Computed values

monoclinic NaLiHSiB3O8 [No. 14] was studied in HSEsol, where its volume per atom equals 9.7 Å³/atom. As measured, it has a volume of 9.90 Å³/atom (298 K, diffraction).